Computed values

DD-r2SCANH gives NaScAg2Cl6 (R3) (at 3 GPa) a calculated smallest direct gap of 5.716 eV.
HISS gives Rb2AgRhCl6 (P-3m1) a calculated smallest direct gap of 3.733 eV and a hole mass (harmonic mean over directions) of 2.340 m_e.
DFT (LDA) gives InAl3P3Sb (Pmm2) a calculated smallest direct gap of 0.881 eV.
vdW-DF-C09 gives LiCdCl₃ (#36) a calculated smallest direct gap of 3.249 eV.
DFT-PBEsol predicts that SrLa₂TiO₆ (#12) has a calculated smallest direct gap of 3.256 eV.
DFT-r2SCAN gives wurtzite magnesium selenide (uniaxially strained by +1.5% along [11-20]) a calculated smallest direct gap of 3.305 eV. When unstrained MgSe (zincblende, F-43m) is measured, the band gap is 4.0 eV.
DFT-HSE06 gives β-Li3TaO4 (C2/c) (-2% uniaxial strain along [100]) a calculated smallest direct gap of 6.308 eV, an energy relative to the unstrained cell of 1.206 meV/atom and a uniaxial stress, positive in tension of -1.895 GPa. When unstrained Li3TaO4 (C2/c) is measured, the smallest direct gap is 4.85 eV (diffuse reflectance).
HISS gives PNO₂Cl₆ (#12) a calculated smallest direct gap of 2.993 eV.
DFT-PBEsol predicts that a (11-20)-cut slab of AgInSe₂ (silver indium diselenide) (about 9 Å thick, orientation given in the ordered crystal's axes, with tellurium in place of the outermost selenium) has a calculated smallest direct gap of 0.678 eV.
r2SCAN50 predicts that cubic antiperovskite Ca₃SnO (pressure: 1 GPa) has a calculated smallest direct gap of 2.389 eV.
DD-RSH-CAM+SOC gives TiO2 (Pmn21) (on the lattice of HfO2) a calculated smallest direct gap of 4.264 eV. In the lab, unstrained TiO2 (anatase, I41/amd) shows a smallest direct gap of 3.5 eV.
DFT-PBEsol predicts that CsAg2RhF6 (R-3) has a calculated smallest direct gap of 1.611 eV.
HISS predicts that AgCuGa₂Te₃S (#8) (+3% isotropic strain within the (001) plane) has a calculated smallest direct gap of 0.798 eV, an energy relative to the unstrained cell of 10.50 meV/atom and a mean in-plane stress, positive in tension of 2.112 GPa.
DD-RSH-CAM gives Y2ZnGeO6 (R-3) a calculated smallest direct gap of 7.208 eV.
DFT-r2SCAN gives AgCd₂AlSe₄ (#8) a calculated smallest direct gap of 0.694 eV.
DFT-HSE06 predicts that ordered Ba₀.₂₅Ca₀.₇₅S (#65) (lattice parameters set to SrCa₃S₄ values) has a calculated smallest direct gap of 3.093 eV.